formula  space group  system  method  remark  result  observed
Gd2O3  Ia-3  -  PBEsol  without LO-TO splitting  highest phonon wavenumber at q = 0 (without LO–TO splitting) 557 cm⁻¹  highest zone-centre phonon = 569 cm⁻¹ (powder, Raman)
MnC6N2H4Br2  P2_1  -  r2SCAN+rVV10  -  average spin moment per Mn atom including induced moments 5 μB  -
Ag4SO4Te  P2_13  conduction electrons  r2SCAN with spin–orbit coupling  -  S at carrier concentration 1e+18 cm⁻³ and T = 600 K -448 μV/K; S at carrier concentration 1e+19 cm⁻³ and T = 600 K -255 μV/K; S at carrier concentration 1e+20 cm⁻³ and T = 600 K -96 μV/K  -
NaSrRu3As3  P4/nmm  -  r2SCAN+rVV10  -  enthalpy of formation -0.7 eV per atom  -
Al2ZnZr  P4/mmm  -  PBEsol  -  lowest zone-center optical phonon frequency (negative if imaginary) 137.1 cm⁻¹  -
palmierite-type Ba3V2O8(01-12) on top of orthorhombic SrZrO3(001)  -  -  r2SCAN+rVV10  -  W_sep 1.38 J/m2; smallest cross-interface atomic separation 1.76 Å; interface dipole Δ -0.87 eV  -
Be2PN3  Cmc2_1  Vac_Be  r2SCAN with HSE06 band edges  -  zero-phonon line (ZPL) for electron capture at q = -1 3.77 eV; Franck–Condon relaxation energy on electron trapping by the -1 charge state 0.87 eV; average phonon energy for electron capture in charge state -1 106 meV; lower bound on the electron–phonon coupling strength (Huang–Rhys S) for electron capture at defect charge -1 8.2; classical barrier for electron capture by multiphonon emission at a center of charge -1 2.41 eV; free-to-bound emission peak (radiative electron capture, initial q = -1) 2.90 eV  -
RuHfSi2  Immm  -  r²SCAN  -  DOS at E_F with SOC 0.33 per eV per atom; cohesive energy including spin-orbit coupling 6.13 eV per atom  -
Y2GeWO8  I-4  -  r²SCAN  signs depend on the cell's orientation  electronic EO coefficient r41^el -0.61 pm/V; electronic EO coefficient r63^el -0.57 pm/V; electronic EO coefficient r13^el -0.18 pm/V; electronic EO coefficient r51^el -0.19 pm/V  -
Mg2Au6Al  P42/mnm  -  r²SCAN  -  small-sphere absorption in water over the 400–700 nm range 18 μm²/μm³; small-sphere absorption in water over the 700–1350 nm range 1.9 μm²/μm³  -
ScCa2SbO6  C2/m  -  r²SCAN  -  calculated energy band gap 4.4 eV  -
CoSn(BO3)2  R-3  -  Boltzmann equation in r2SCAN+U  -  relative contribution of phonon coherences to the lattice thermal conductivity at 300 K (BTE, r2SCAN+U) 1.51 %; mean relative phonon linewidth at 300 K (r2SCAN+U) 0.9 %  -
half-Heusler NiMgSb  F-43m  -  r²SCAN  -  electron occupation of the 3d subshell per nickel atom 9.1; centre of gravity of the occupied Ni 3d states with respect to the Fermi energy -1.71 eV; electron occupation of the 5s subshell per antimony atom 1.7; centre of gravity of the occupied Sb 5s states with respect to the Fermi energy -9.81 eV; electron occupation of the 5p subshell per antimony atom 4.2; centre of gravity of the occupied Sb 5p states with respect to the Fermi energy -3.37 eV  -
ordered In0.125Al0.875N  Cm  Mg_In  HSE06  further charges may be stable  zero-phonon line (ZPL) for electron capture at q = 0 3.92 eV; Franck–Condon relaxation energy on electron trapping by the 0 charge state 0.65 eV; average phonon energy for electron capture in charge state 0 72 meV; lower bound on the electron–phonon coupling strength (Huang–Rhys S) for electron capture at defect charge 0 9.0; classical barrier for electron capture by multiphonon emission at a center of charge 0 4.13 eV; free-to-bound emission peak (radiative electron capture, initial q = 0) 3.27 eV  -
Al2LiAgSe4  I-4  -  MACE-MPA-0 (machine-learned potential)  -  bulk modulus B_0 41 GPa  -
α-MnC2O4·2H2O  -  -  r2SCAN+U+rVV10  -  molecular-field ordering temperature 16 K; asymptotic Curie temperature -16 K; energy width of the spin-wave spectrum 1.7 meV; max. magnon speed 1.4 km s⁻¹  -
NiIrW2  P4/mmm  -  LDA  -  mean atomic volume 14 Å³/atom  -
Ca3GeO5  P-43m  biaxially strained by -1% in the (001) plane  HSE06  -  electron band mass 0.42 mₑ  -
P-43m Cu3NbS4(110) on P63mc AlN(11-20)  -  -  r2SCAN+rVV10 with HSE06 band edges  -  hole barrier from Cu3NbS4 into AlN 0.912 eV; electron barrier from AlN into Cu3NbS4 -2.15 eV  -
Ge2AsTe3  Immm  -  r2SCAN+rVV10  -  magnitude of the As quadrupole coupling constant 41.5 MHz; frequency of the uppermost As NQR line 20.8 MHz  -
Pd2BaP2  P4/mmm  -  r²SCAN  -  interband ε_2 at 3 eV 6.6; interband ε_2 at 5 eV 4.9  -
ScMgTlCl6  P-31c  -  r2SCAN+rVV10  -  energy spacing of the two uppermost valence bands 0.54 eV  -
Zr7Ba2O16  R-3  Zr_i  r2SCAN with HSE06 band edges  further charges may be stable  unpaired electron count at charge +4 0.00; unpaired electron count at charge +3 1  -
ScGe2SbTe5  P3m1  -  r2SCAN+rVV10  -  calculated density 6.036 g/cm3; average distance from each atom to its closest neighbor 2.923 Å; unit-cell parameter a 4.205 Å; c lattice constant 17.07 Å; mean bond length between the Sb site and its 6 nearest neighbours 3.100 Å  -
Mg2Ta2O7  P-1  -  r2SCAN shifted to the HSE06 gap  -  refractive index at 589 nm in a direction 28° from the a axis 1.91; refractive index n at 45° from [010] (λ = 589 nm) 1.94; n at 589 nm along the indicatrix axis 33° from the crystallographic c axis 1.96  -
NaIBr3  P-1  -  r2SCAN+rVV10  -  mean atomic volume 32 Å³/atom  -
ZnMn6P4  P-6m2  -  r²SCAN  -  ρλ along the worst axis 52.3 ×10⁻¹⁶ Ω m²  -
ScSI  Pmmn  -  r2SCAN+rVV10 shifted to the HSE06 gap  -  refractive index in the long-wavelength limit 2.37; optical dielectric constant 5.61; refractive index n (λ = 589 nm) 2.56; optical anisotropy Δn in the long-wavelength limit 0.137; birefringence at 589 nm 0.197; E_onset (direct absorption, α = 1/μm) 2.85 eV  -
Ga2AuTe4  P-42m  -  r2SCAN+rVV10  -  colour parameter L* 61; a* value -1; CIE b* -6; CIELAB chroma 6  -
V6CoBa7O21Cl4  Cmcm  -  r2SCAN+U shifted to the HSE06 gap  -  refractive index in the long-wavelength limit 1.96; optical dielectric constant 3.86; refractive index n (λ = 589 nm) 2.01; optical anisotropy Δn in the long-wavelength limit 0.100; birefringence at 589 nm 0.110; Abbe number 27  -
La3Ge3Cl2  C2/m  -  HSE06 with spin–orbit coupling  -  S_undoped(300 K) -8 μV/K; S_undoped(600 K) -16 μV/K; S_undoped(900 K) -26 μV/K  -
La2LuSbO7  Imma  -  r²SCAN  -  magnitude of the Sb quadrupole coupling constant 149 MHz; frequency of the uppermost Sb NQR line 43.8 MHz  -